Simulation summary

HfLiRbS₃ (space group Cmcm, No. 63), Hf(Li) defect | HSE06 hybrid DFT (remark: further charges may be stable) | trap level Et − Ev (3+/2+): 1.90 eV | trap depth Ec − Et (3+/2+): 0.61 eV | trap level Et − Ev (2+/+): 2.05 eV | trap depth Ec − Et (2+/+): 0.47 eV
AlB2-type YSi₂ (101̄0)/In₄Se₃ (010) | r2SCAN+rVV10 (remark: this method failed a lab check: work of separation) | work of separation W_sep: 0.51 J m-2
Al₃C₃V (space group P6₃/mmc, No. 194), double counting: fixed, bands: r2scan, kelvin: 600 | r2SCAN+DMFT at 600 K with a fixed double counting, paramagnetic | gap in the paramagnetic DMFT spectral function: 0.0 eV | maximum persistent local magnetic moment along one axis in the paramagnetic state (DMFT): 0.61 μB | largest single-axis instantaneous local moment from dynamical mean-field theory: 1.95 μB
Sc4AsSb2Bi (space group P2/m), neutral Bi-on-Sc antisite (next to 1 As, 2 Bi and 3 Sb), 32-atom cell | r2SCAN meta-GGA | density of electronic states g(E) within roughly 0.4 eV on either side of the Fermi level: 0.172 states/eV per atom
m = 4 monophosphate tungsten bronze O₈PW₂ | r2SCAN+U | mean atoms-in-molecules (AIM) charge on W: 3.16 e | mean atoms-in-molecules (AIM) charge on P: 3.93 e | mean atoms-in-molecules (AIM) charge on O: -1.28 e
SrNiPd2In4 (space group R-3m) | r2SCAN meta-GGA | shortest Ni–In bond length: 2.75 Å | shortest Pd–In bond length: 2.75 Å | shortest Sr–In bond length: 3.40 Å
AlFeGa (space group Pmmm, No. 47) | r2SCAN meta-GGA | mean atomic volume: 15.4 Å3/atom
TiIr2Cu (space group P4/mmm) | r2SCAN meta-GGA | imaginary dielectric function ε2 (interband only) at 0.5 eV: 41 | imaginary dielectric function ε2 (interband only) at 0.75 eV: 32 | imaginary dielectric function ε2 (interband only) at 1 eV: 27 | imaginary dielectric function ε2 (interband only) at 1.25 eV: 36 | imaginary dielectric function ε2 (interband only) at 1.5 eV: 43 | imaginary dielectric function ε2 (interband only) at 2 eV: 44
ordered Si₀.₂₅Ge₀.₇₅ (space group R3̄m, No. 166) | r2SCAN meta-GGA | lowest zone-center optical phonon frequency (negative if imaginary): 58.92 cm⁻¹
Ca3VO4 (space group P2/c) | HSE06 hybrid DFT | lowest zone-center optical phonon frequency (negative if imaginary): 176.3 cm⁻¹
PrBS3 (space group Pna21) | r2SCAN meta-GGA | mean atomic volume: 20.8 Å3/atom [measured: volume = 20.19 Å³/atom (298 K, diffraction)]
CaCu₂O₃ (space group C2/c, No. 15) | r2SCANh | heat of formation: -1.58 eV per atom
Si₁₋ₓGeₓ (x = 0.1875)–Ge heterointerface, coherently strained to (001)-oriented Si₀.₈₁₂₅Ge₀.₁₈₇₅ | HSE06+SOC | conduction band offset Ec(Ge) − Ec(Si₀.₈₁₂₅Ge₀.₁₈₇₅): 0.365 eV | valence band offset Ev(Si₀.₈₁₂₅Ge₀.₁₈₇₅) − Ev(Ge): -0.852 eV | calculated band gap Eg of Si₀.₈₁₂₅Ge₀.₁₈₇₅: 1.040 eV | calculated band gap Eg of Ge: 0.553 eV
C8H7Co2O6P (space group Cc) | r2SCAN+rVV10 | modulus of rigidity (G): 14.4 GPa | tensile modulus: 36.9 GPa | Poisson's ratio ν: 0.28 | mass density: 2.51 g/cm^3 | modulus of hydrostatic compression: 22.9 GPa | universal anisotropy index A^U: 2.7
La₂S₅Sn (space group Pbam, No. 55), Sb(Sn) defect | r2SCAN with HSE06 band edges | trap level Et − Ev (+/0): 0.41 eV | trap depth Ec − Et (+/0): 0.19 eV | trap level Et − Ev (0/-): 0.53 eV | trap depth Ec − Et (0/-): 0.06 eV
Br₄FeKRb (space group P1̄, No. 2) | r2SCAN+U+rVV10 | effective mass of holes at 3° to the b-axis: 19 m0